Compound & Symmetry & Theory & Remark & Log moment slope with log volume & Hydrostatic bulk modulus [GPa] & lab value \\
\hline
Sc9Al3N2 & P-3m1, trigonal & r2SCAN & - & 2.90 & 92.4 & - \\
Mn(O2)2 & P2/m, monoclinic & r2SCAN & - & 1.35 & 70.4 & - \\
FeRh4Zn2Si & P4/mmm, tetragonal & r2SCAN & - & 0.29 & 221 & - \\
Ba6Zn2In & Immm, orthorhombic & r2SCAN & - & 0.87 & 14.6 & - \\
Cu2MnSn3S8 & R-3m & r2SCAN & - & 0.11 & 70.5 & - \\
MoCo3Ni4 & I4/mmm, tetragonal & r2SCAN & - & 1.15 & 219 & - \\
TiV & Pm, monoclinic & r2SCAN & - & 1.84 & 111 & - \\
Zr3TiZn2 & P4/mmm, tetragonal & r2SCAN & - & 0.83 & 105 & - \\
Ti4Co3 & R-3, rhombohedral & r2SCAN & - & 2.22 & 137 & - \\
Pr2B5 & C2/c, monoclinic & r2SCAN & 4f moments left out & 2.37 & 115 & - \\
lacunar spinel GaV4S8 & F-43m, cubic & r2SCAN & - & 0.31 & 81.3 & bulk modulus = 116.3 GPa (single crystal, 295 K, single-crystal synchrotron X-ray diffraction in a diamond anvil cell) \\
VPt2Al4 & R-3m & r2SCAN & - & 0.51 & 159 & - \\
ZrAu2 & I4/mmm & r2SCAN & - & 0.85 & 157 & - \\
HfTiZn6 & P4/mmm, tetragonal & r2SCAN & - & 2.93 & 111 & - \\
CrWN2 & Amm2, orthorhombic & r2SCAN & - & 0.57 & 269 & - \\
TiNb5Sn2 & P-4m2, tetragonal & r2SCAN & - & 7.09 & 158 & - \\